Calculated properties

At the DFT (PBEsol) level, Al (at p = 2.5 GPa) shows an atomic volume of 15.7 A^3/atom. Experimentally, Al (Fm-3m) at ambient pressure has a volume of 16.60 Å³/atom (diffraction).

At the DFT (PBEsol) level, AlCoPtTi (P4mm, no. 99) (remark: without LO-TO splitting) shows a top zone-centre optical mode of 398 cm-1.

At the DFT (PBEsol) level, BeSSe4 (I-4) shows a softest optical mode frequency at q = 0 (negative if unstable) of -44.06 cm-1.

At the HSE06@PBE level, AuRbO2 (Cmcm, no. 63) shows a calculated direct band gap of 3.803 eV.

At the PBEsol, on the structure from HSE06 level, PdAgKO2 (Cmcm, no. 63) shows an optical dielectric constant ε_∞ (PBEsol) of 6.14.

At the PBE+D3(BJ) level, a two-dimensional structure of ordered FeS0.5Se0.5 (P4mm, no. 99) (5-layer-thick film) (remark: doubtful) shows a cleavage energy of 0.54 J m-2.

According to DFT (PBEsol), GaBAs2 (P-4m2, no. 115) (-2.4% (001) biaxial strain) has an atomic volume of 17.3 A^3/atom.

At the HSE06 hybrid DFT level, ordered Hg0.25Zn0.75Se (I-42m, no. 121) shows a calculated E_g (direct) of 1.62 eV.